Simulation summary

GGA-PBEsol gives Nowotny–Juza LiZnN a theoretical minimum vertical gap between the valence and conduction bands of 0.68 eV. Experimentally, LiZnN (F-43m) has a band gap of 1.98 eV (photoacoustic spectroscopy).

HSE gives YScBr6 [C2, No. 5] a theoretical minimum vertical gap between the valence and conduction bands of 4.32 eV, a theoretical energy gap including spin-orbit interaction of 4.16 eV and a theoretical lowest direct energy gap with spin–orbit effects of 4.27 eV.

r2SCAN0 gives Ba2GdInTe5 [Cmc21, No. 36] (based on the r²SCAN-rVV10 crystal structure) a theoretical minimum vertical gap between the valence and conduction bands of 2.24 eV.

HSE predicts that KPbMnBr6 [P-31c, No. 163] has a theoretical minimum vertical gap between the valence and conduction bands of 0.90 eV and a theoretical energy gap including spin-orbit interaction of 0.54 eV.

r2SCAN+U+rVV10 predicts that Na3Tl3MnBr8 [R-3m, No. 166] has a theoretical minimum vertical gap between the valence and conduction bands of 3.36 eV and a theoretical energy gap including spin-orbit interaction of 2.85 eV.

HSE gives Li3AgPb2Te4 [P3m1, No. 156] a theoretical minimum vertical gap between the valence and conduction bands of 1.72 eV.

r2SCANh gives Li2Cr2B4O9(OH)3 [P1, No. 1] a theoretical minimum vertical gap between the valence and conduction bands of 1.66 eV, a density of 3.55 g/cc and a decomposition energy ΔEd (compound minus competing phases) of 77 meV atom⁻¹.

HSE predicts that Ba3SiSe5 [Pnma, No. 62] has a theoretical minimum vertical gap between the valence and conduction bands of 3.17 eV and a theoretical energy gap including spin-orbit interaction of 3.01 eV. Experiment gives it a band gap of 2.58 eV (orthorhombic).